Compound  Space group  System  Method  Remark  Result  measured
YRh3As  I4mm  -  r2SCAN  -  average partial charge on yttrium by Bader partitioning 1.81 e; average partial charge on rhodium by Bader partitioning -0.55 e; average partial charge on arsenic by Bader partitioning -0.14 e  -
La2Pd2Zn  P4/mbm  -  r2SCAN  -  EFG Vzz (La) -4.59 ×10²¹ V/m²; electric field gradient asymmetry η at the lanthanum nucleus 0.05; La quadrupolar coupling magnitude 22.8 MHz; highest-frequency La NQR line 4.89 MHz; EFG Vzz (Pd) 10.2 ×10²¹ V/m²; electric field gradient asymmetry η at the palladium nucleus 0.57  -
(11-20)-oriented Zr2TaMoC4 surface  R3m  thickness t = 8.0 Å  r2SCAN+SOC  -  electron work function 3.5 eV  -
LiPr4CuO8  Cmmm  -  r2SCAN shifted to the HSE06 gap  4f levels left out  lowest photon energy with direct absorption coefficient α_dir ≥ 1 μm⁻¹ 3.01 eV; calculated energy difference ΔE (absorption onset minus band gap) 0.26 eV; lowest photon energy with direct absorption coefficient α_dir ≥ 10 μm⁻¹ 3.96 eV; α at 589 nm (direct transitions only) 0.00 per μm; ideal solar cell efficiency for a 0.5 μm thick absorber with direct absorption only 3.5 %  -
LiYF4  I41/a  -  PET-OMat, harmonic, on a structure that the potential relaxed and DFT didn't  without LO-TO splitting  maximum zone-center phonon frequency (no LO-TO splitting) 442 cm^-1  highest zone-centre phonon = 447 cm⁻¹ (Raman)
Ta4GaGe  P4/mcc  -  r2SCAN  -  average partial charge on tantalum by Bader partitioning 0.63 e; average partial charge on gallium by Bader partitioning -1.18 e; average partial charge on germanium by Bader partitioning -1.34 e  -
CaCu2Si2N  Fmmm  -  HSE12  -  average volume per atom 15 Å³ per atom  -
LiHfRhGe  F-43m  -  PBEsol  doubtful  hole conductivity effective mass (directional harmonic mean) 0.874 m0  -
YFeBC  P4/nmm  -  r2SCAN  -  ρ_calc 5.55 g/cm3  -
arsenopyrite-type FeAsTe  -  -  r2SCAN  -  B/G 1.19; longitudinal speed of sound 5.60 km/s; vt 3.52 km/s; mean sound speed 3.88 km/s; characteristic Debye temperature Θ 441 K; minimum lattice thermal conductivity 1.0 W/(m K)  -
Mg3Fe2O7  Cmc21  -  r2SCAN+U  -  me*[001] 10 m0; electron effective mass along a 17 m0; effective mass of electrons along the crystallographic b axis 47 m0  -
Ca2Cu2In  C2/c  -  r2SCAN  -  perceptual lightness L* 85; a* coordinate in CIELAB color space -1; CIELAB yellow-blue coordinate b* 4; chroma (C*ab) 5  -
Rb3KI4  P2/c  -  r2SCAN+rVV10  -  mean Rb Bader volume 30.5 Å^3; mean K Bader volume 23.7 Å^3; mean I Bader volume 64.3 Å^3  -
TaV2Pt  Ama2  -  r2SCAN  -  ħω_p 2.66 eV; rms Fermi velocity ⟨v_F²⟩^(1/2) 2.14 ×10⁵ m/s; ρ·λ 16.3 ×10⁻¹⁶ Ω m²; min. plasma freq. 2.15 eV; largest principal plasma frequency 2.90 eV; ρλ product along the best axis 14.0 ×10⁻¹⁶ Ω m²  -
RbSr2SbO5  Immm  -  r2SCAN  -  electron band mass 0.45 m0  -
AlP(001) covered by LaSi2  -  -  r2SCAN  -  interface energy per unit area 0.38 J/m^2  -
CuSO4 (copper(II) sulfate)  C2/c  -  r2SCAN  -  electron mass 3° off the c-axis 12 m0; me* (3° from a*) 32 m0; effective mass of electrons along the crystallographic b axis 39 m0  -
(001)-oriented Gd5In3O surface  I4/mcm  top layer GdIn2, then 2 Gd  r2SCAN  -  electron work function 3.7 eV  -
MoRh5Ga4  P4/mmm  -  r2SCAN  -  volume-normalized absorption cross section of a small nanosphere in water (400–700 nm) 13 μm²/μm³; volume-normalized absorption cross section of a small nanosphere in water (700–1350 nm) 4.6 μm²/μm³  -
LaAlGeO5  C2/c  -  r2SCAN shifted to the HSE06 gap  -  long-wavelength limit of the optical refractive index n∞ 1.87; ion-clamped dielectric constant 3.48; n at 589 nm 1.89; Δn(λ → ∞) 0.081; birefringence Δn at 589 nm 0.085; constringence 51  -
Y3GaO6  Cmc21  -  r2SCAN  -  calculated energy gap of the non-polar reference 2.54 eV  -
Co2TiGe  P63/mmc  -  r2SCAN  -  enthalpy of formation -0.3 eV/atom  Co2TiGe (Fm-3m): formation enthalpy = -237.2 kJ/mol (powder, 298 K, high-temperature direct synthesis calorimetry)
Pd3AuTe6  R3  -  r2SCAN+rVV10  -  perceptual lightness L* 84; a* coordinate in CIELAB color space -3; CIELAB yellow-blue coordinate b* 1; chroma (C*ab) 3  -
CaSc3Al8  R3m  -  r2SCAN  -  enthalpy of formation -0.5 eV/atom  -